First-principles data

cubic lithium hexafluoromanganate(IV) (Im-3, #204) | r²SCAN (remark: the magnetic order is undecided) | maximum local moment m_max 2.44 Bohr magnetons | magnetisation μ0M 0.11 T
trigonal gadolinium oxycarbodiimide (P-3m1, #164) | PBE | maximum local moment m_max 6.79 Bohr magnetons | magnetisation μ0M 0.00 T | E(lowest non-FM order) − E(FM) -6 meV per magnetic atom
trigonal As2 Mn1 O6 (P-31m, #162) | r2SCAN+U | maximum local moment m_max 4.34 Bohr magnetons | magnetisation μ0M 0.00 T | E(lowest non-FM order) − E(FM) -4 meV per magnetic atom
hexagonal Rh1 Sn1 U1 (P-62m, #189) | r²SCAN (remark: the magnetic order is undecided) | maximum local moment m_max 2.31 Bohr magnetons | magnetisation μ0M 0.00 T | Fermi-level spin polarization magnitude 0.0 % | E(lowest non-FM order) − E(FM) -3 meV per magnetic atom; vs experimental value: ordered moment 2.1 μB (for U, by neutron scattering)